First-principles data

crystal, space group, case, observed, method, remark, result
beta-LiAl, -, +3% uniaxial deformation along [111], "unstrained LiAl (NaTl type, Fd-3m): resistivity = 10 μΩ cm (approximate value)", r2SCAN, -, intrinsic resistivity at 300 K 32.5 μΩ-cm
Cr3O8, P-1, -, -, r2SCAN, -, largest atomic magnetic moment 1.55 μB; μ0M 0.00 T; energy by which FM order is favored over the best competing order -12 meV per magnetic atom
B11 TiAu, P4/nmm, -, -, PBEsol, -, density of states within about 0.2 eV of the Fermi energy 0.523 states/eV per atom; average vF 4.244 10⁵ m/s; Drude plasma energy ħω_p averaged over directions 4.017 eV; ab-plane unscreened plasma frequency 4.427 eV; Drude ħω_p (c-axis component) 3.035 eV; direction-averaged ρλ 13.80 10⁻¹⁶ Ω m²
IrPtGe2, "Pmn2_1, #31", -0.8% equibiaxial strain in (001), -, PBEsol, -, calculated VBM–CBM gap 0.00 eV
WTiN, "R3m, #160", in the unit cell of WMoN, -, r2SCAN, -, density of states within about 0.2 eV of the Fermi energy 0.734 states/eV per atom; average vF 3.181 10⁵ m/s; Drude plasma energy ħω_p averaged over directions 4.412 eV; ab-plane unscreened plasma frequency 4.083 eV; Drude ħω_p (c-axis component) 5.004 eV; direction-averaged ρλ 9.123 10⁻¹⁶ Ω m²
La2MgZrO6, P21/c, -, -, r2SCAN, -, average volume per atom 13.3 Å^3/atom
Ba2FeUO6, "Fm-3m, #225", -, -, PBE, -, formation energy from the elements -2.68 eV per atom
BiSbSe3, R3m, "sheet, 2 layers", -, LDA (VWN), doubtful: it includes the strain energy of another functional's geometry, cleavage energy Ecl 0.29 J m-2
FeGe, "C2/m, #12", -, FeGe (P213): volume = 12.89 Å³/atom (diffraction), PBE, -, average volume per atom 13.8 Å^3/atom
AgNbI6, "P-31c, #163", -, -, r2SCAN+rVV10, -, average volume per atom 35.0 Å^3/atom
EuRh2Be2, I4/mmm, -, -, PBE, -, largest atomic magnetic moment 6.56 μB; μ0M 0.00 T; spin polarization ratio at the Fermi energy (absolute value) 0.0 %; energy by which FM order is favored over the best competing order -3 meV per magnetic atom
Cu4TiS4, "I-42m, #121", -, -, HSE06, -, magnetic moment per atom 0.00 μ_B/atom
BaMg2Sb2, P-3m1, -, volume = 31.92 Å³/atom (diffraction), PBEsol, -, average volume per atom 31.6 Å^3/atom
hcp Cu, -, -, -, GFN1-xTB (tight binding), -, frequency of the lowest Γ-point optical mode (negative values denote imaginary frequencies) 64.47 cm-1
HfAu2Al, Fm-3m, -, -, PET-OMAD-S (machine-learned potential), -, formation energy from the elements -0.54 eV per atom
Cs3Au3As2, "R-3m, #166", -, -, PBE, -, density 6.66 g/cm3; cohesive energy Ec 2.67 eV per atom
cubic SrF2, "Fm-3m, #225", -, volume = 16.26 Å³/atom (diffraction), PET-OMAD-S (machine-learned potential), -, average volume per atom 15.9 Å^3/atom
AgMoO2F4, "P-1, #2", -, -, r2SCAN+U, -, calculated VBM–CBM gap 0.83 eV
CsSnBrCl2, P4/mmm, -, "CsSnBrCl2 (alloy, Pm-3m): band gap = 2.42 eV (diffuse reflectance)", HSE06, -, calculated VBM–CBM gap 0.81 eV
NiSb, "P6_3/mmc, #194", in the unit cell of NiAs, -, PBEsol, doubtful, average vF 8.838 10⁵ m/s
BaHCl, "P4/nmm, #129", -, -, vdW-DF-cx, -, formation energy from the elements -1.75 eV per atom
Cs2FeF6, "I4/mmm, #139", -, -, PBE, -, density 3.80 g/cm3; cohesive energy Ec 3.96 eV per atom
Sc2HfPt5, "P4/mmm, #123", -, -, PBE, -, magnetic moment per atom 0.00 μ_B/atom
AuBr2F, "C2/m, #12", -, -, r2SCAN+rVV10, -, Br EFG Vzz 80.04 10²¹ V/m²; asymmetry parameter of the electric field gradient at the bromine site 0.03; ⁷⁹Br NQR frequency 298.8 MHz; CQ(⁷⁹Br) 597.4 MHz
B2 ZrCu, -, spin-unpolarized, "ZrCu (amorphous): shear modulus = 31.25 GPa (metallic glass), Young's modulus = 85.3 GPa (293 K)", r2SCAN, -, shear modulus μ 28 GPa; elastic modulus 79 GPa
half-Heusler NbIrSn, -, -, -, "PBEsol, Reuss's bound at 300 K", -, PBEsol Reuss bulk modulus KR at 300 K 185 GPa
LiScS2, "R-3m, #166", -, -, r2SCAN, -, magnetic moment per atom 0.00 μ_B/atom
wurtzite GeC, P63mc, at 4.5 GPa, -, PBEsol, -, average volume per atom 11.7 Å^3/atom
KCuMnS2, "P4_2/mmc, #131", -, -, r2SCAN, -, magnetic moment per atom 0.00 μ_B/atom
BN, "F-43m, #216", +2% equibiaxial strain in (111), -, PET-OMat-S (machine-learned potential), -, strain-induced change in total energy 14.08 meV atom⁻¹; mean biaxial stress (tension positive) 18.31 GPa
Na4Cr5O10, "C2/m, #12", -, -, r2SCAN, -, average volume per atom 10.6 Å^3/atom
TlAgCd2S4, "Pc, #7", -, -, HSE06, -, calculated minimum direct energy gap 1.18 eV